{"compound": "hexagonal perovskite Ba5Ta4O15", "method": "G0W0 from r2SCAN", "calculated G₀W₀ gap [eV]": 5.07, "lab value": "band gap = 3.9 eV (layered perovskite type, powder)"}
{"compound": "B2 RuAl", "space_group": "Pm-3m", "system": "-1.5% uniaxial strain along [111]", "method": "GGA-PBEsol", "lowest optical phonon frequency at Γ (imaginary shown as negative) [cm⁻¹]": 317.4, "ρab (phonon-limited, 300 K) [micro-ohm cm]": 6.551, "phonon contribution to the c-axis resistivity at 300 K [micro-ohm cm]": 6.335, "electron-phonon coupling constant λ": 0.357, "electron mean free path at 300 K [nm]": 9.107, "lab value": "unstrained RuAl (Pm-3m): resistivity = 14.3 μΩ cm (polycrystal, 300 K, van der Pauw)"}
{"compound": "C16H17CuNO4S", "space_group": "P-1", "method": "r2SCAN+rVV10", "average Bader charge of N [e]": -1.32, "average Bader charge of H [e]": 0.07, "average Bader charge of Cu [e]": 1.18, "average Bader charge of C [e]": 0.24, "average Bader charge of O [e]": -1.22, "average Bader charge of S [e]": 0.07}
{"compound": "YIr2Ga5", "space_group": "Immm, orthorhombic", "method": "r2SCAN meta-GGA", "L* value": 78, "CIELAB a*": -2, "CIE b*": 2, "C* (CIELAB color)": 3}